BaZnSbH (P4/nmm) was studied in r²SCAN, where its nearest neighbours (Ba–H) equals 2.67 Å and its nearest neighbours (Zn–Sb) equals 2.76 Å.
Re$_{4}$V$_{6}$CaO$_{24}$ (R$\bar{3}$) was studied in HSE06, where its largest atomic moment equals 1.29 μB, its magnetisation equals 0.00 T and its lead of parallel spins over the best other order equals -79 meV per magnetic atom.
Ni$_{2}$Fe (C2/m) was studied in r²SCAN, where its elastic constant (C46) equals 16.3 GPa.
Within HSE06, WBa$_{3}$O$_{6}$ (Fm$\bar{3}$m) is found to have a computed least direct gap of 4.16 eV, a density of 6.67 g/cm³ and an energy above competing phases of 102 meV/atom.
InZnRh$_{2}$ (P4/mmm) was studied in r²SCAN, where its mean Bader charge (Rh) equals -0.59 e, its mean Bader charge (Zn) equals 0.46 e and its mean Bader charge (In) equals 0.72 e.
Within EAM (force field), PdCo$_{5}$Fe (R3m) (uniaxial strain ∥ [11$\bar{2}$0]: -1.6%) is found to have an energy relative to the unstrained cell of 1.456 meV/atom and a uniaxial stress, positive in tension of -2.567 GPa.
Within r²SCAN, WTa$_{4}$GeB$_{2}$ (I4/mcm) is found to have a density of 15.00 g/cm³, an energy above competing phases of -42 meV/atom, a cohesive energy of 7.66 eV/atom and a states at Fermi level of 0.22 per eV per atom.
Pt$_{5}$YSb (P4/mmm) was studied in PBEsol + spin-orbit coupling, where its resistivity at 300 K equals 21.0 μΩ cm.
PbCu$_{2}$Se$_{3}$O$_{9}$ (P$\bar{1}$) was studied in r2SCAN+U, where its computed least direct gap equals 1.97 eV and its computed band gap with spin-orbit coupling equals 1.93 eV.
Experimentally, SnTiCo2 (Fm-3m) has a volume of 13.96 Å³/atom (diffraction). Heusler SnTiCo$_{2}$ was studied in r²SCAN, where its volume equals 13.9 Å³ per atom.
Within r²SCAN, Pt$_{5}$Se$_{4}$ (P2$_{1}$/c) is found to have a colour CIELAB (L*) of 78, a colour CIELAB (a*) of -2, a colour CIELAB (b*) of 7 and a colour CIELAB (C*) of 7.
Within r2SCAN+rVV10, NpBiCl$_{6}$ (R$\bar{3}$) is found to have a mean electron mass of 13.00 electron masses.